r2SCAN predicts that BAs with Be impurities at 10^19.34 cm⁻³, grown at 900 °C under conditions corresponding to 1 on a scale from anion-poor (0) to anion-rich (1) (remark: an upper limit) has a log10 of the compensating charge density in e/cm³ of 12. Experimentally, LiC (Immm) has a = 3.656, b = 4.834, c = 5.442 Å (single crystal, powder X-ray diffraction, on the paper's own axes). Experimentally, unstrained LiC (orthorhombic, Immm) has a density of 1.3 g/cm³. DFT-PBE gives LiC [Immm] (biaxially strained by +1% in the (001) plane) a unit-cell edge length a of 3.665 Å, a unit-cell parameter b of 4.878 Å, a c-axis lattice parameter of 5.352 Å, a mass per unit volume of 1.315 g/cc, a mean distance to the closest neighbouring atom of 1.736 Å and a minimum first-shell distance around C of 1.259 Å. When unstrained PbTe (rock salt, Fm-3m) is measured, the shear modulus is 21.1 GPa (ultrasonic sound velocity) and the Young's modulus is 54.1 GPa (ultrasonic sound velocity). DFT (LDA) gives PbTe [Fm-3m] (in the unit cell of BaTe) a GH of 16.75 GPa, a Young's modulus (Voigt–Reuss–Hill average) of 35.99 GPa, a C11 of 40.85 GPa, a C12 of 0.70 GPa and a C44 of 14.84 GPa. r2SCAN+rVV10 gives NaSi2P5 [C2/m] a mass per unit volume of 2.25 g/cc, an energy above the convex hull of competing phases of 37 meV/atom and an atomisation energy per atom of 3.81 eV per atom. DFT (r2SCAN) predicts that Ba2SiS4 [Ama2] has an average volume per atom of 28.6 Å^3/atom. In experiments on ZnTe (F-43m) at ambient pressure, the thermal conductivity is 0.18 W/(cm K) (300 K, lattice part). In experiments on ZnTe (cubic, F-43m) at ambient pressure, the thermal conductivity is 0.18 W/(cm K) (300 K). DFT-PBEsol gives wurtzite ZnTe (external pressure of 3 GPa) a lowest zone-centre optic mode frequency (negative when imaginary) of 32.71 cm⁻¹, a Tr(κL)/3 at 300 K of 15.82 W/(m·K), a κL perpendicular to c at 300 K of 15.56 W/(m·K) and an orientation-averaged phonon thermal conductivity at 300 K for isotopically pure material of 16.59 W/(m·K). DFT (r2SCAN) predicts that CuIr2Os3 [P-6m2] has a net spin moment of 0.00 μB per atom. r2SCAN+rVV10 gives W3CuTe2I3 [P-1] a mass per unit volume of 8.63 g/cc, an energy above the convex hull of competing phases of 123 meV/atom and an atomisation energy per atom of 4.33 eV per atom. vdW-DF-cx predicts that AlGeSe [R-3m] has a layer exfoliation energy of 16.9 meV/Å^2. DFT (r2SCAN) gives ZrCu2Br6 [Cm] a r2SCAN high-frequency relative permittivity of 4.59. DFT (r2SCAN) predicts that Ru2TaLi [Fm-3m] has a mass per unit volume of 11.57 g/cc, an atomisation energy per atom of 5.74 eV per atom and a density of states at the Fermi level of 0.77 per eV per atom. In the lab, ZnMgO2 (alloy, P63mc) shows a band gap of 4.5 eV (film). GW (G₀W₀@PBE) gives ZnMgO2 [P4/mmm] (under biaxial strain of +2.4% in the (110) plane, other dimensions fixed) a calculated minimum direct band gap of 4.019 eV.